layered LCO (space group R-3m, rhombohedral) by r2SCAN+rVV10 -> E_form -1.80 eV/atom [experimental value: formation enthalpy = -679.6 kJ/mol, or -1.761 eV/atom (powder, 300 K)]
monoclinic Sc6P2SbAs3 (space group Cm, monoclinic) by HSE06 (remark: doubtful: it includes the strain energy of another functional's geometry) -> E_form -1.54 eV/atom
high-pressure δ-vanadium(V) oxide by r2SCAN -> E_form -2.43 eV/atom [experimental value: V2O5 (Pmmn): formation enthalpy = -373 kcal/mol (298 K)]
chalcopyrite zinc silicon phosphide by PBEsol -> E_form -0.31 eV/atom [experimental value: formation enthalpy = -123.9 kJ/mol]
L10 TiGa (space group P4/mmm) by r2SCAN+rVV10 -> E_form -0.55 eV/atom
C6H10S (space group C2/c) by r2SCAN+D4 -> E_form -0.02 eV/atom
triclinic C10H14B2Cl4CuN2O4 (space group P-1, triclinic) by r2SCAN+rVV10 -> E_form -0.58 eV/atom
tetragonal NbIr8 intermetallic (space group I4/mmm, tetragonal) by r2SCAN -> E_form -0.25 eV/atom
BaSrPd2Rh4In8 (space group P2/m) by HSE06 -> E_form -0.58 eV/atom
hexagonal K2NaBi intermetallic (space group P63/mmc, hexagonal) by MACE-MPA-0 (machine-learned potential) -> E_form -0.40 eV/atom
orthorhombic barium cadmium phosphide Ba2CdP2 (space group Cmc21, orthorhombic) by r2SCAN+rVV10 -> E_form -1.09 eV/atom
tetragonal hafnium palladium silicide Hf2PdSi2 (space group P4/mbm, tetragonal) by r2SCAN -> E_form -0.88 eV/atom
SnGe3Te4 (space group Pm-3m) by MACE-MPA-0 (machine-learned potential) -> E_form -0.14 eV/atom
triclinic KC2O2N5 (space group P-1, triclinic) by r2SCAN -> E_form -0.02 eV/atom
CaSc2Pd9 (space group P4/mmm) by r2SCAN -> E_form -0.75 eV/atom
Zr3Ga (space group Pm-3n) by r2SCAN -> E_form -0.32 eV/atom